At the r²SCAN+U level, tetragonal Tl4NpO5 [I4/m, no. 87] shows a calculated energy gap of 1.84 eV.

According to AM05, tetragonal Cr3Al4 [I4/mmm, no. 139] has a calculated energy gap of 0.00 eV.

According to r2SCAN, elpasolite-type K2NaGaF6 [Fm-3m] has a calculated energy gap of 7.32 eV.

According to LDA, monoclinic Sr2AgAl (010) [P2_1/m, no. 11] (7.0 Å thick film) has a calculated energy gap of 0.00 eV.

At the HSEsol level, triclinic Sr7Ga16PoTe16Se16 [P1, no. 1] shows a calculated energy gap of 1.88 eV.

According to HSE06, orthorhombic La4AuTe3 [Cmmm, no. 65] has a calculated energy gap of 0.00 eV.

In experiments on unstrained AgAlS2 (I-42d), the band gap is 3.13 eV (single crystal, room-temperature gap). According to r2SCAN, AgAlS2 [Pna21] (+1.5% uniaxial strain along [001]) has a calculated energy gap of 2.61 eV.

According to HSE06, monoclinic CaAsSe3 [P2_1/c, no. 14] has a calculated energy gap of 2.29 eV.

At the GW (G₀W₀@r²SCAN) level, orthorhombic SrZrO3 [Cmcm, no. 63] shows a calculated energy gap of 5.70 eV.

According to LDA, CsN3 [P4/mmm] has a calculated energy gap of 3.59 eV.

According to HSE06, In6Se3S2 [R-3m] has a calculated energy gap of 0.00 eV.

Measurements on unstrained SiC (4H, P63mc) find a band gap of 3.26 eV (indirect). According to LDA, 4H-SiC (sheared by +3.6% between the [1-100] and [0001] axes) has a calculated energy gap of 1.99 eV.

At the HSE06+D3 level, tetragonal Bi15Po2O16Cl15 [P4mm, no. 99] shows a calculated energy gap of 1.95 eV.

At the LDA level, rhombohedral BaCO3 [R32, no. 155] shows a calculated energy gap of 4.25 eV.

According to r2SCAN, tetragonal Li3BN2 [I4_1/amd, no. 141] has a calculated energy gap of 3.85 eV.

According to r2SCAN, V5P2N [Pbam] has a calculated energy gap of 0.00 eV.

According to HSE06, cubic Cs2PbZnCl6 [Fm-3m, no. 225] has a calculated energy gap of 3.54 eV.

At the HSE06 level, orthorhombic CsClO2 [Cmcm, no. 63] shows a calculated energy gap of 4.16 eV.

According to HSE06, monoclinic Ta2V4FeIr [Pm, no. 6] (+1% strain along the [010] axis, no transverse cell relaxation) has a calculated energy gap of 0.00 eV.

At the r²SCAN+rVV10 level, rhombohedral FrKBr2 [R-3m, no. 166] shows a calculated energy gap of 4.50 eV.

When LaNi2P2 (I4/mmm) is measured, the band gap is 0 eV (metallic, no gap). According to r2SCAN, tetragonal LaNi2P2 [I4/mmm, no. 139] has a calculated energy gap of 0.00 eV.

At the HSE06 level, orthorhombic SrZnOS [Pbca, no. 61] shows a calculated energy gap of 3.78 eV.

According to r²SCAN+rVV10, tetragonal AgHg2AlTe4 [I-4, no. 82] has a calculated energy gap of 0.49 eV.

According to HSE06, AlB4N5 [R3m] (+1% biaxial strain in the (0001) plane, other dimensions held) has a calculated energy gap of 4.37 eV.

At the HSE06 level, Hg3BeTe4 [I-42m] shows a calculated energy gap of 0.79 eV.

According to HSE06, orthorhombic K2Ag2HfS4 [C222, no. 21] has a calculated energy gap of 2.81 eV.

According to HISS, orthorhombic MgIn2SnN4 [Pmm2, no. 25] has a calculated energy gap of 1.47 eV.

At the r²SCAN+rVV10 level, triclinic Cu2IrCl8 [P-1, no. 2] shows a calculated energy gap of 0.00 eV.

According to HSE06, cubic Cs2ReI6 [Fm-3m, no. 225] has a calculated energy gap of 2.05 eV.

At the LDA level, Sn3CdS4 [Pm-3m] (-2.4% biaxial strain in the (001) plane) shows a calculated energy gap of 0.00 eV.

At the HSE06 level, orthorhombic LuNiH4 [Cmcm, no. 63] shows a calculated energy gap of 0.00 eV.

At the r²SCAN+rVV10 level, KNdGeS4 [P21] (remark: 4f levels left out) shows a calculated energy gap of 2.69 eV.